Simulation summary

rubidium lanthanum tungstate (C2/m, No. 12) by r²SCAN with HSE06 band edges (remark: only lower bounds) => Fermi-level limit for hole doping measured upward from the top of the valence band 1.75 eV, depth of the n-type pinning level below EC 0.45 eV
AuGeP (C2, No. 5) by r2SCAN meta-GGA => B0 90 GPa
Ca2AlSi (P21/m, No. 11) by r2SCAN meta-GGA => reflectivity for light of wavelength 450 nm 42 %, reflectivity for light of wavelength 550 nm 44 %, reflectivity for light of wavelength 633 nm 45 %, reflectivity for light of wavelength 650 nm 44 %
LiCd2InS4 (Cm, No. 8) by r2SCAN meta-GGA => modulus of elasticity in shear 17 GPa, modulus of elasticity 46 GPa
K2Sn3Cl8 (C2/m, No. 12) by r²SCAN+rVV10 => mean Bader basin volume V_Bader of K 21.9 Å^3, mean Bader basin volume V_Bader of Sn 22.2 Å^3, mean Bader basin volume V_Bader of Cl 34.6 Å^3
vacancy-ordered double perovskite cesium hexachloroplatinate(IV) by r²SCAN+rVV10 => calculated lowest direct bandgap including spin-orbit interaction 2.02 eV; vs observed: optical gap 2.16 eV (powder)
Mg6PtAu2 (Immm, No. 71) by r2SCAN meta-GGA => DOS at the Fermi level 0.43 per eV per atom
SrAu8Bi3 (P3m1, No. 156) by r2SCAN meta-GGA => unscreened Drude ħω_p 3.05 eV, lowest bare plasma energy over all polarisations 2.56 eV, lowest-energy plasmon 10.88 eV, negative of the ratio of the real to the imaginary part of the permittivity at 633 nm 0.25, αs (opaque sample) 37 %, fraction of daylight transmitted by a 10-nm-thick film 17 %
Sr2GdRuO6 (I4/m, No. 87) by r2SCAN meta-GGA => electron band mass 0.70 m0
Cu2MgO4 (I41/a, No. 88), vacant O site by HSE06 hybrid DFT (remark: further charges may be stable) => (2+/1+) thermodynamic transition level above the valence band edge 0.45 eV, (2+/1+) thermodynamic transition level below the conduction band edge 1.67 eV, (1+/0) thermodynamic transition level above the valence band edge 1.26 eV, (1+/0) thermodynamic transition level below the conduction band edge 0.86 eV
Pd3Bi3Sb (R-3), Pb substituting for Bi, 1 in 12 by vdW-DF-C09 (remark: doubtful: it includes the strain energy of another functional's geometry) => ΔE_sub 0.04 eV
RuSi4P4 (P1, No. 1), n-type carriers by r²SCAN with spin–orbit coupling => Seebeck coefficient α for a doping density of 1e+18/cm³ at 900 K -696 uV/K, Seebeck coefficient α for a doping density of 1e+19/cm³ at 900 K -499 uV/K, Seebeck coefficient α for a doping density of 1e+20/cm³ at 900 K -307 uV/K, Seebeck coefficient α for a doping density of 1e+21/cm³ at 900 K -146 uV/K
Y2Cu2Te (P-6m2, No. 187) by PBEsol with spin–orbit coupling => λ 0.39, relative contribution of the three lowest phonon branches to λ 40 %, critical temperature for superconductivity 0.17 K, Tc^aniso 0.22 K, McMillan Tc 0.20 K, Allen–Dynes Tc 0.21 K
Na2Cu2PoO6 (C2/m, No. 12) by r2SCAN meta-GGA => effective mass of holes in the b direction 9.5 m0, mh at 4° to [100] 10 m0, mh at 4° to the (001) plane normal 35 m0
Sc2InGe (P21/m, No. 11) by r2SCAN meta-GGA => scandium 3d occupation number per atom 1.8, normalized first moment of the occupied Sc 3d projected density of states about EF -1.51 eV, indium 5s occupation number per atom 1.2, normalized first moment of the occupied In 5s projected density of states about EF -5.64 eV, indium 5p occupation number per atom 2.4, normalized first moment of the occupied In 5p projected density of states about EF -2.37 eV
CaFeTeO6 (C2, No. 5) by r2SCAN meta-GGA => B0 108 GPa